DFT results

| Formula | Space group | Case | Method | Remark | Cell volume per atom [Å³ per atom] | experiment |
|---|---|---|---|---|---|---|
| orthorhombic niobium gallium nitride Nb$_3$GaN | Cmcm | -0.8% (001) biaxial strain | PBEsol | - | 14.1 | - |
| rhombohedral yttrium osmium hydride YOsH$_6$ | R$\bar{3}$m | - | MACE-MPA-0 (machine-learned potential) | doubtful: it relaxed to a cell whose proportions differ from the given one's by over 8% | 8.1 | - |
| monoclinic rubidium lanthanum fluoride Rb$_3$LaF$_6$ | C2/m | - | SevenNet-0 (machine-learned potential) | - | 23.8 | - |
| orthorhombic vanadium tungsten sulfide V$_5$W$_4$S | Cmcm | - | r2SCAN | - | 14.2 | - |
| hexagonal molybdenum oxide MoO$_3$ | P6$_3$/m | - | r2SCANh | - | 15.3 | MoO3 (Pnma): volume = 12.69 Å³/atom (diffraction) |
| orthorhombic potassium calcium telluride K$_2$CaTe$_2$ | Ibam | - | PET-OMAD-S+D3(BJ) (machine-learned potential) | - | 38.8 | - |
| hexagonal niobium phosphide NbP$_2$ | P6/mmm | - | LDA | - | 14.1 | - |
| tetragonal Rh-Ir-Al compound Rh$_3$IrAl$_4$ | P4/mmm | - | WC | - | 13.3 | - |
| monoclinic cesium potassium gold chloride CsKAu$_2$Cl$_8$ | C2 | 1/1 superlattice | PET-OMAD-S+D3(BJ) (machine-learned potential) | - | 26.9 | - |
| monoclinic Cm$_5$Ru$_2$O$_{12}$ | C2/m | - | r2SCAN | - | 14.1 | - |
| tetragonal Ti-Ni compound Ti$_2$Ni | I4/mcm | - | PET-OMat-S (machine-learned potential) | - | 14.8 | Ti2Ni (Fd-3m): volume = 14.94 Å³/atom (diffraction) |
| orthorhombic Zn$_2$HgSeTe$_2$ | Imm2 | - | HSE06 | - | 29.0 | - |
| alpha-Ti$_3$Au | - | - | SCAN | - | 16.4 | volume = 17.83 Å³/atom (diffraction) |
| cubic La-Y-Ni compound LaYNi$_4$ | F$\bar{4}$3m | - | r2SCAN | - | 15.7 | - |
| monoclinic SiAs | - | - | SCAN+rVV10 | - | 22.8 | - |
| monoclinic magnesium mercury zinc selenide Mg$_2$HgZn$_2$Se$_5$ | C2 | - | HSE06 | - | 25.6 | - |
| orthorhombic La-Pt-Cu compound La$_2$PtCu$_3$ | Imm2 | - | r2SCAN | - | 21.1 | - |
| monoclinic BiBr$_2$I | C2/m | - | MACE-MPA-0+D3(BJ) (machine-learned potential) | - | 39.1 | - |
| orthorhombic potassium cadmium rhodium fluoride KCdRhF$_6$ | Imma | - | r2SCAN | - | 16.9 | - |
| orthorhombic La-Ni-Cu compound La$_2$Ni$_2$Cu | Cmcm | - | r2SCAN | - | 21.1 | - |
| cubic palladium telluride Pd$_7$Te | Fm$\bar{3}$m | - | optB88-vdW | - | 16.1 | - |
| monoclinic Nb-Cu-Rh compound Nb$_6$Cu$_5$Rh | C2/m | - | PET-OMat-S (machine-learned potential) | - | 15.3 | - |
| WMo | Fd-3m | - | r2SCAN | - | 15.8 | - |
| triclinic copper palladium fluoride CuPdF$_5$ | P1 | - | r2SCAN+U+rVV10 | - | 12.0 | - |